First-principles data

With PBE, we obtain for GaP (gallium monophosphide) a second-order elastic constant C33 of 125 GPa, a second-order elastic constant C44 of 64.6 GPa and a second-order elastic constant C66 of 64.6 GPa. In the lab, it shows a C44 of 70.33 GPa (single crystal, 300 K).
Calculations on AlAs(110) [F4̄3m] on a Pb₂ZrTiO₆(110) [I4mm] [perovskite (100)] substrate, fit 2 with r2SCAN+rVV10 yield an interface separation energy of 1.25 J m⁻², a shortest interatomic distance across the interface of 1.76 Å and an interface dipole of 2.03 eV.
Calculations on Nb4Mn (I4/m) with PET-OMat-S (machine-learned potential) yield a shear modulus (VRH average) of 28.03 GPa, an aggregate Young's modulus Y (VRH) of 79.91 GPa, a second-order elastic constant C11 of 222.3 GPa, a second-order elastic constant C12 of 166.0 GPa, a second-order elastic constant C13 of 139.9 GPa and a second-order elastic constant C33 of 269.4 GPa.
Calculations on tetragonal InTaNi₂ (P4/mmm, #123) with AM05 yield an atomic volume of 15 Å³/atom.
Calculations on monoclinic MgCo₂V₂O₈ (C2/m, #12) (at a temperature of 600 K) with r2SCAN+U yield a phonon frequency at 50% of cumulative κ_lat (grain size 100 nm) of 92 cm-1 and a phonon frequency at 90% of cumulative κ_lat (grain size 100 nm) of 338 cm-1.
Calculations on cubic Ag₂CrO₄ (disilver chromate) (Fd3̄m, #227) with r2SCAN yield a compression modulus of 95 GPa. Experimentally, Ag2CrO4 (Pnma) has a bulk modulus of 52 GPa (powder, 295 K, X-ray diffraction in a diamond-anvil cell to 3.5 GPa).
With LDA, we obtain for orthorhombic Ge₂N₂O (Cmc2₁, #36) (+2% uniaxial deformation along [010]) (remark: doubtful) a directionally averaged hole effective mass (harmonic mean) of 1.419 m0.
With r2SCAN, we obtain for orthorhombic MgCoB₄ (Pbam, #55) a mean Bader charge on magnesium atoms of 1.72 e, a mean Bader charge on cobalt atoms of 0.28 e and a mean Bader charge on boron atoms of -0.50 e.
With r2SCAN, we obtain for monoclinic YS₂ (yttrium disulfide) (C2/m, #12) (at a temperature of 300 K) a phonon frequency at 50% of cumulative κ_lat (grain size 100 nm) of 87 cm-1 and a phonon frequency at 90% of cumulative κ_lat (grain size 100 nm) of 181 cm-1.
With PBEsol, we obtain for tetragonal ScRhPt₂ (P4/mmm, #123) an atomic volume of 15 Å³/atom.
With r2SCAN+rVV10, we obtain for monoclinic C₈H₂₂Br₂Si₃ (C2/c, #15) an energy spacing of the two uppermost valence bands of 0.00 eV.
With r2SCAN, from the optical spectrum, we obtain for Lu4SiSe3 (I4/mmm) a plasma frequency of the conduction electrons of 4.60 eV.
Calculations on A15 Ti₃Ir (+0.75% uniaxial deformation along [110]) with r2SCAN-L yield an atomic volume of 16 Å³/atom. As measured, unstrained Ti3Ir (Pm-3n) has a volume of 15.71 Å³/atom (diffraction).
With r2SCAN, we obtain for IrGaAl4 (I41/amd) an Ir–Al nearest-neighbor distance of 2.51 Å and a Ga–Al nearest-neighbor distance of 2.63 Å.
Calculations on orthorhombic CsKS₃ (Cmc2₁, #36) with r2SCAN+rVV10 yield a first-neighbor distance r(S–S) of 2.09 Å, a K–S nearest-neighbor distance of 3.16 Å and a Cs–S nearest-neighbor distance of 3.41 Å.
Calculations on orthorhombic PdCu₅Zn₂ (Pbam, #55) with r2SCAN yield a σ_abs/V for a small spherical nanoparticle in water at λ = 400–700 nm of 25 μm²/μm³ and a σ_abs/V for a small spherical nanoparticle in water at λ = 700–1350 nm of 2.4 μm²/μm³.